DFT results

a hybrid's calculation of manganese's light (HSE06 ΔSCF on r2SCAN+U's structure, scaled to measurement) predicts that KAg3Zn2Cl8 (space group P21/m) has a luminescence energy of divalent manganese of 2.28 eV.
a hybrid's calculation of manganese's light (HSE06 ΔSCF on r2SCAN+U's structure, scaled to measurement) predicts that Li2ZnF4 (space group No. 65) has a luminescence energy of divalent manganese of 1.82 eV.